Calculated properties

formula; symmetry; case; measured; functional; remark; result
Cd₂PtI₈; No. 12; -; -; r²SCAN+rVV10; -; "mean Bader charge on cadmium atoms 0.82 e; mean Bader charge on platinum atoms 0.10 e; mean Bader charge on iodine atoms -0.22 e"
BaGdCl5; C2/c; at 300 K; -; r²SCAN+rVV10; -; "lattice thermal conductivity κ_L in the a direction 0.99 W/(m·K); LTC along the b-axis 0.68 W/(m·K); LTC along the c-axis 1.0 W/(m·K)"
Sc₃Mn₃Ge₂Si; No. 189; -; -; r2SCAN; -; "11 component of the elastic stiffness tensor in Voigt notation 174 GPa; 12 component of the elastic stiffness tensor in Voigt notation 43.8 GPa; 13 component of the elastic stiffness tensor in Voigt notation 62.5 GPa; 33 component of the elastic stiffness tensor in Voigt notation 173 GPa; 44 component of the elastic stiffness tensor in Voigt notation 89.6 GPa"
MnVSbO6; Pbcn; -; -; r²SCAN+U and HSE06; -; ε_s 14.3
Ba3MnPaS6; R-3c; -; -; r²SCAN+rVV10; -; magnetic moment per atom 0.00 μB/atom
HfZrCN; No. 31; constrained to the HfMoCN lattice; -; BEEF-vdW; -; density of electronic states g(E) within roughly 0.2 eV on either side of the Fermi level 0.253 states/eV per atom
Cu2ZnSnS4; Pmn21; -; Cu2ZnSnS4 (I-4): volume 20.02 Å³/atom (293 K, diffraction); HSE06; -; atomic volume 20.2 Å3/atom
GeSn4S7Se3; P3m1; -; -; r²SCAN+rVV10; -; "crystallographic density D_x 4.783 g/cc; avg. NN distance r_NN 2.577 Å; cell parameter a 3.666 Å; unit-cell parameter c 30.09 Å; average Ge-site bond length (6 nearest neighbors) 2.537 Å"
U₂RhC₂; No. 139; -; -; r2SCAN; -; "m(U) 1.18 Bohr magnetons; m(Rh) -0.24 Bohr magnetons; m(C) -0.13 Bohr magnetons"
Th2CuSi3; P-6m2; -; -; r2SCAN; -; "absorptive part of the interband relative permittivity at 3 eV 14; absorptive part of the interband relative permittivity at 5 eV 9.6"
Ba₂TmAg₅S₆; No. 12; -; -; HSE06; 4f levels left out; theoretical bandgap energy 2.28 eV
BaReN₃; No. 63; constrained to the BaMnN₃ lattice; -; SevenNet-l3i5 (machine-learned potential); without LO-TO splitting; highest-frequency Γ mode without LO–TO splitting 1102 cm-1
NH₄BAsO₄F; No. 9; conduction-band electrons; -; HSE06 with spin–orbit coupling; -; "maximum S²σ/τ at 300 K 3.3 ×10¹⁰ W/(m K² s); maximum S²σ/τ at 600 K 9.0 ×10¹⁰ W/(m K² s); maximum S²σ/τ at 900 K 15 ×10¹⁰ W/(m K² s)"
Fe₂S₃ (ferric sulfide); No. 148; -; -; LDA; -; magnetic moment per atom 0.11 μB/atom
Ir2PdAl3; P4/mmm; -; -; r2SCAN; -; K_0 216 GPa
Sr₁₁Os₄O₂₄; No. 88; -; -; r2SCAN; -; "energy above the ground-state hull 0.0 meV atom⁻¹; cohesion energy 5.49 eV per atom; crystallographic density D_x 6.39 g/cc; formation enthalpy with spin-orbit coupling -2.405 eV per atom"
LaSbO; No. 139; -; -; r2SCAN; -; DOS at the Fermi level 0.20 per eV per atom
fluorite calcium fluoride; -; pair made of lanthanum at the calcium position and a fluorine vacancy (La(Ca)–V(F)); -; HSE06; -; "pairing energy ((La(Ca)–V(F))⁺ formed from La(Ca)⁺ + V(F)⁰, positive = bound) 0.11 eV; pairing energy ((La(Ca)–V(F))⁰ formed from La(Ca)⁺ + V(F)⁻, positive = bound) 0.96 eV; pairing energy ((La(Ca)–V(F))⁻ formed from La(Ca)⁰ + V(F)⁻, positive = bound) 0.65 eV"
AgCuZrS3; Cmcm; -; -; r2SCAN; -; "energy above the ground-state hull 31 meV atom⁻¹; cohesion energy 4.52 eV per atom; crystallographic density D_x 5.33 g/cc"
Y₉Al₃SO₂; No. 164; -; -; HSE06; -; enthalpy of formation -1.24 eV per atom
NiV₂Se₄; No. 12; -; -; r2SCAN; -; "ω_p 0.23 eV; RMS Fermi velocity 0.90 ×10⁵ m/s; product of resistivity and mean free path 887 ×10⁻¹⁶ Ω m²; minimum unscreened plasma frequency 0.20 eV; largest intraband plasma frequency 0.27 eV; ρλ product along the best axis 682 ×10⁻¹⁶ Ω m²"
Ti₄Pd₃Pt; No. 42; -; -; r2SCAN; -; theoretical bandgap energy 0.00 eV
HfIn; No. 15; spin polarization neglected; -; r2SCAN; -; enthalpy of formation -0.22 eV per atom
CsCl-type IrGa; No. 221; -; -; PBEsol with spin–orbit coupling; -; ρ(300 K) 12.0 μΩ-cm